First-principles data

Within r²SCAN, scandia (Sc$_2$O$_3$) (R$\bar{3}$c, no. 167) is found to have a vibrational entropy (50 K) of 2.0 J/(mol K), a vibrational entropy (100 K) of 12.5 J/(mol K), a vibrational entropy (200 K) of 47.5 J/(mol K), a vibrational entropy (298 K) of 81.0 J/(mol K), a vibrational entropy (600 K) of 156.0 J/(mol K) and a vibrational entropy (1000 K) of 217.0 J/(mol K). Experiment gives Sc2O3 (Ia-3) a standard entropy of 77 J/(mol K) (298.15 K, evaluated compilation).

EuSnTeO6 (P312) was studied in r²SCAN, where its energy above hull equals 55 meV/atom, its cohesive energy equals 4.69 eV/atom, its states at Fermi level equals 0.34 per eV per atom, its unenhanced Sommerfeld coefficient equals 7.11 mJ/(mol K²), its density equals 6.34 g/cm³ and its formation energy with spin-orbit coupling equals -1.932 eV/atom.

Within r²SCAN, HfNi$_6$Si$_4$ (P$\bar{6}$m2, no. 187) is found to have an energy above hull of 0.0 meV/atom, a cohesive energy of 5.46 eV/atom, a states at Fermi level of 0.67 per eV per atom, an unenhanced Sommerfeld coefficient of 17.4 mJ/(mol K²), a density of 8.12 g/cm³ and a formation energy with spin-orbit coupling of -0.642 eV/atom.

Within r²SCAN, Ni$_2$TiGa (P6$_3$/mmc, no. 194) is found to have an energy above hull of 81 meV/atom, a cohesive energy of 4.68 eV/atom, a states at Fermi level of 0.28 per eV per atom, an unenhanced Sommerfeld coefficient of 2.64 mJ/(mol K²) and a density of 7.51 g/cm³.

Within r2SCAN+rVV10, Si$_{0.708}$N$_{0.292}$:H glass (35 at.% H, 1.956 g/cc) (remark: a learned potential made the glass) is found to have a vibrational entropy at 300 K of 1.49 k_B per atom and a zero-point energy of 133 meV/atom.

Within PBEsol+DMFT, BaSrTiNbO6 (F-43m) (on the lattice of BaSrZrNbO6) is found to have an electronic heat capacity coefficient γ of 11.01 mJ/(mol K²).

Zr$_3$Co$_2$Ge$_3$ (Cmcm, no. 63) was studied in r²SCAN, where its energy above hull equals 26 meV/atom, its cohesive energy equals 5.47 eV/atom, its states at Fermi level equals 0.58 per eV per atom, its unenhanced Sommerfeld coefficient equals 10.88 mJ/(mol K²) and its density equals 7.71 g/cm³.

SrAgAs (P$\bar{6}$2m, no. 189) was studied in r²SCAN, where its vibrational entropy (50 K) equals 21.6 J/(mol K), its vibrational entropy (100 K) equals 56.1 J/(mol K), its vibrational entropy (200 K) equals 102.3 J/(mol K), its vibrational entropy (298 K) equals 131.1 J/(mol K), its vibrational entropy (600 K) equals 182.7 J/(mol K) and its vibrational entropy (1000 K) equals 220.8 J/(mol K).

Y$_3$RuSn$_3$ (C2/m, no. 12) was studied in r²SCAN, where its energy above hull equals 24 meV/atom, its cohesive energy equals 4.79 eV/atom, its states at Fermi level equals 0.63 per eV per atom, its unenhanced Sommerfeld coefficient equals 10.43 mJ/(mol K²), its density equals 6.84 g/cm³ and its formation energy with spin-orbit coupling equals -0.732 eV/atom.

Within PBEsol+DMFT, a slab cut parallel to the (0001) plane of Ru$_2$IrO$_6$ (approximately 8 Å thick, {111} in cubic notation) is found to have an electronic heat capacity coefficient γ of 10.080 mJ/(mol K²).

Y$_3$ScZn$_2$ (Pmc2$_1$, no. 26) was studied in r²SCAN, where its energy above hull equals 14 meV/atom, its cohesive energy equals 3.49 eV/atom, its states at Fermi level equals 0.32 per eV per atom, its unenhanced Sommerfeld coefficient equals 4.50 mJ/(mol K²) and its density equals 5.01 g/cm³.

V$_4$InGaN$_2$ (P$\bar{6}$m2, no. 187) was studied in r²SCAN, where its energy above hull equals 65 meV/atom, its cohesive energy equals 4.97 eV/atom, its states at Fermi level equals 0.57 per eV per atom, its unenhanced Sommerfeld coefficient equals 10.72 mJ/(mol K²) and its density equals 6.82 g/cm³.

Pd$_7$AgTe$_2$ (I4/mmm, no. 139) was studied in r²SCAN, where its energy above hull equals 43 meV/atom, its cohesive energy equals 3.80 eV/atom, its states at Fermi level equals 0.53 per eV per atom, its unenhanced Sommerfeld coefficient equals 12.6 mJ/(mol K²), its density equals 10.22 g/cm³ and its formation energy with spin-orbit coupling equals -0.184 eV/atom.

Within r²SCAN, GdP5 (P21/m) is found to have an isochoric heat capacity (50 K) of 27.6 J/(mol K), an isochoric heat capacity (100 K) of 64.2 J/(mol K), an isochoric heat capacity (200 K) of 108.6 J/(mol K), an isochoric heat capacity (298 K) of 127.2 J/(mol K), an isochoric heat capacity (600 K) of 143.4 J/(mol K) and an isochoric heat capacity (1000 K) of 147.6 J/(mol K).

Within r²SCAN, Y$_4$Ta$_2$Si$_3$C$_3$ (C2/c, no. 15) is found to have an energy above hull of 95 meV/atom, a cohesive energy of 6.46 eV/atom, a states at Fermi level of 0.38 per eV per atom, an unenhanced Sommerfeld coefficient of 10.7 mJ/(mol K²), a density of 6.63 g/cm³ and a formation energy with spin-orbit coupling of -0.688 eV/atom.

Mg3NiIn (C2/m) was studied in r²SCAN, where its energy above hull equals 97 meV/atom, its cohesive energy equals 2.49 eV/atom, its states at Fermi level equals 0.34 per eV per atom, its unenhanced Sommerfeld coefficient equals 4.05 mJ/(mol K²) and its density equals 3.87 g/cm³.

Within r2SCAN+rVV10, Al$_2$SbAs (P$\bar{4}$m2, no. 115) is found to have a volume at 300 K of 25.98 Å³/atom, a density at 300 K of 4.01 g/cm³, a static bulk modulus of 66 GPa, a bulk modulus at 0 K of 65 GPa, a bulk modulus at 300 K of 64 GPa and a heat capacity at constant pressure at 300 K of 89.6 J/(mol K).

Within PBEsol+DMFT, Zr$_3$ScFeCo$_3$ (C2/c, no. 15) is found to have an electronic heat capacity coefficient γ of 39.832 mJ/(mol K²).

Within r²SCAN, Sc$_2$VCo$_5$B$_2$ (P4/mbm, no. 127) is found to have an energy above hull of 45 meV/atom, a cohesive energy of 5.28 eV/atom, a states at Fermi level of 0.29 per eV per atom, an unenhanced Sommerfeld coefficient of 6.8 mJ/(mol K²) and a density of 6.80 g/cm³.

Within r²SCAN, Ca3Mg3In2Ga (P-62m) is found to have an energy above hull of 0.0 meV/atom, a cohesive energy of 2.52 eV/atom, a states at Fermi level of 0.61 per eV per atom, an unenhanced Sommerfeld coefficient of 12.96 mJ/(mol K²) and a density of 3.45 g/cm³.

L12 NbIr$_3$ was studied in r²SCAN, where its lowest optical phonon at the zone centre (negative if imaginary) equals 135.7 cm⁻¹, its mean linear thermal expansion coefficient at 300 K equals 6.157 10⁻⁶/K, its mean Grüneisen parameter at 300 K equals 2.348, its heat capacity at constant pressure at 300 K equals 97.20 J/(mol K) and its entropy at 298.15 K equals 133.48 J/(mol K).

RbUBr6 (R-3) was studied in r2SCAN+rVV10, where its isochoric heat capacity (50 K) equals 122.4 J/(mol K), its isochoric heat capacity (100 K) equals 166.4 J/(mol K), its isochoric heat capacity (200 K) equals 189.6 J/(mol K), its isochoric heat capacity (298 K) equals 194.4 J/(mol K), its isochoric heat capacity (600 K) equals 198.4 J/(mol K) and its isochoric heat capacity (1000 K) equals 199.2 J/(mol K).

Within PBEsol+DMFT, HfNbCr$_4$ (F$\bar{4}$3m, no. 216) is found to have an electronic heat capacity coefficient γ of 10.494 mJ/(mol K²).

YAg3Ga3 (P21/m) was studied in r²SCAN, where its energy above hull equals 89 meV/atom, its cohesive energy equals 3.29 eV/atom, its states at Fermi level equals 0.32 per eV per atom, its unenhanced Sommerfeld coefficient equals 5.25 mJ/(mol K²) and its density equals 7.96 g/cm³.